Computed values

matlockite-type EuBrF | r2SCAN+rVV10 | bulk modulus 51 GPa
CaCo₂Si₂ in I4/mmm | DFT-r2SCAN | bulk modulus 120 GPa
alpha-Mg | PET-MAD-S 1.6 (machine-learned potential) | bulk modulus 38 GPa; vs measured: bulk modulus = 35.4 GPa (isothermal)
Ti₂RuMo in P4/mmm | DFT-r2SCAN | bulk modulus 204 GPa
Pt₃Al in I4/mcm | PET-OMAD-S (machine-learned potential) | bulk modulus 230 GPa
Sr3NBi in Pm-3m | DFT-PBEsol | bulk modulus 48 GPa
ordered MgSn₀.₅Si₀.₅O₃ in R3 | MACE-MPA-0 (machine-learned potential) | bulk modulus 191 GPa
WMoC in I-4m2 | DFT-PBEsol | bulk modulus 318 GPa
hcp Sc in P6₃/mmc, at a pressure of 6 GPa | PET-OMAD-S (machine-learned potential) | bulk modulus 66 GPa; vs measured: Sc (hexagonal, P63/mmc) at ambient pressure: bulk modulus = 56.6 GPa
ordered Sc₀.₅In₀.₅N in R-3m | DFT-PBEsol | bulk modulus 197 GPa
K₃Nb₃V₂O₁₄ in P-3m1 | r2SCAN+rVV10 | bulk modulus 57 GPa
C15 YAl₂ | DFT-PBEsol | bulk modulus 84 GPa; vs measured: bulk modulus = 80 GPa
ordered Ga₀.₅Al₀.₅As₀.₂₅P₀.₇₅ in Fmm2 | SevenNet-l3i5 (machine-learned potential) | bulk modulus 77 GPa
1T-PdTe₂ | DFT-r2SCAN | bulk modulus 53 GPa; vs measured: bulk modulus = 62.9 GPa (trigonal layered CdI2-type, powder, 300 K, high-pressure XRD)
B2 IrGa | DFT-r2SCAN | bulk modulus 246 GPa
Na₂TlIn in F-43m | PET-OMat-S (machine-learned potential) | bulk modulus 16 GPa